Crystal	Symmetry	Case	observed	Method	Remark	Result
HfTiPd	P4/nmm	-	-	r²SCAN	-	average Bader volume per Hf atom 16.9 Å3; average Bader volume per Ti atom 13.0 Å3; average Bader volume per Pd atom 22.0 Å3
La3Rh4Zn4	Immm	-	-	r²SCAN	-	real part of the relative permittivity at 633 nm -3.4; imaginary dielectric function ε2(633 nm) 27
Sr2Ti2As2OF2	I4/mmm	-	-	r2SCAN shifted to the HSE06 gap	-	ordinary refractive index at 589 nm 2.76; refractive index for 589 nm light polarised parallel to the c-axis 2.85
trigonal cesium bismuth bromide	-	-	-	r2SCAN+rVV10	-	avg. Bader charge (Cs) 0.87 e; avg. Bader charge (Bi) 1.48 e; avg. Bader charge (Br) -0.62 e
Y2Pt4Ga3Ge	P-4m2	-	-	r²SCAN	-	4p-projected electron count per Ga site in the occupied bands 2.3; barycentre of the filled part of the Ga 4p band referenced to the Fermi energy -3.71 eV; 4s-projected electron count per Ge site in the occupied bands 1.3; barycentre of the filled part of the Ge 4s band referenced to the Fermi energy -9.45 eV; 4p-projected electron count per Ge site in the occupied bands 2.9; barycentre of the filled part of the Ge 4p band referenced to the Fermi energy -4.07 eV
C12H24Br2FeN24O6	P-1	-	-	r2SCAN+rVV10	-	Vzz(Fe) 3.97 ×10²¹ V/m²; Fe quadrupolar asymmetry parameter ηQ 0.54; Vzz(Br) -3.75 ×10²¹ V/m²; Br quadrupolar asymmetry parameter ηQ 0.09; absolute value of the nuclear quadrupole coupling constant of bromine 28.0 MHz; Br NQR frequency ν_NQR (highest line) 14.0 MHz
LaAgCdAs2	P3m1	-	-	r²SCAN	-	density of states effective mass for electrons 0.23 m0; conduction-band effective DOS at 300 K 2.7e+18 cm⁻³; CB1–CB2 separation 0.81 eV; hole mass 0.33 m0; valence-band density-of-states effective mass 0.69 m0; effective density of states in the valence band at 300 K 1.4e+19 cm⁻³
rubidium metaborate	R-3c	-	a = 13.21, c = 7.78 Å	r²SCAN	-	unit-cell parameter a 13.178 Å; c 7.719 Å
copper monoselenide	P-3m1	nonmagnetic calculation	CuSe (P63/mmc): volume 19.31 Å³/atom (diffraction)	r2SCAN+rVV10	-	mean atomic volume 19.4 Å³ per atom
FeNi3Rh2	C2/m	-	-	r²SCAN	metallic, and in good metals electrons carry most of the heat	ratio of bulk modulus to shear modulus 2.54; longitudinal speed of sound 5.76 km s⁻¹; vt 2.92 km s⁻¹; average sound velocity 3.28 km s⁻¹; θD 425 K; glass limit of κ_lat 1.2 W/m-K
Sr4GaTaO8	Cmmm	-	-	r²SCAN	-	computed band gap 4.12 eV
VHf2TaC4	R-3m	hafnium-site zirconium, substitution level 1/8	-	PET-MAD-S 1.6 (machine-learned potential)	-	substitutional energy 0.21 eV
Pnma TiB(001) on F-43m AlSb(100)	-	-	-	r2SCAN+rVV10	this method failed a lab check: work of separation	work per unit area to separate the interface into two free surfaces 2.73 J/m^2
CrRhPd6	P4/mmm	-2% biaxial strain in the (110) plane	-	r²SCAN	doubtful	mean atomic volume 14.5 Å³ per atom
FeCo3	P4/nmm	-	-	r²SCAN	-	formation energy per atom -0.10 eV atom⁻¹
MgRhZn2	Fm-3m	-	-	r²SCAN	-	computed band gap 0.00 eV